DFT (r2SCAN) run on Nd5Pt3 (P6_3/mcm, hexagonal) (remark: 4f moments left out) finished: magnetization M = 0.00 μB per atom
DFT (r2SCAN) run on La4Cu2ZnMoO12 (C2/m, monoclinic) finished: magnetization M = 0.00 μB per atom
r²SCAN+rVV10 run on ScMnInBi3 (R3m) finished: magnetization M = 0.72 μB per atom
DFT (r2SCAN) run on Zr6Co2Ga (Immm) finished: magnetization M = 0.00 μB per atom
r²SCAN+U run on MnInGaF6 (P312, trigonal) finished: magnetization M = 0.56 μB per atom
DFT (r2SCAN) run on Ce2ReAl3 (P63/mmc) finished: magnetization M = 0.00 μB per atom
BLYP run on Zn2Al2InMnS8 (C2/m, monoclinic) finished: magnetization M = 0.29 μB per atom
DFT (LDA) run on CdNiC2O6 (R-3, rhombohedral) finished: magnetization M = 0.20 μB per atom
DFT (r2SCAN) run on Sc6Mn2In (Immm) finished: magnetization M = 0.00 μB per atom
r²SCAN+SOC run on CrTe2 (C2/m, monoclinic), spins parallel finished: magnetization M = 0.85 μB per atom; vs observed: CrTe2 (P-3m1): saturation moment per atom 0.5667 μB
DFT (r2SCAN) run on Sc3ZrRh (C2/m) finished: magnetization M = 0.08 μB per atom
DFT (r2SCAN) run on CoNiSi4 (R-3m, rhombohedral) finished: magnetization M = 0.00 μB per atom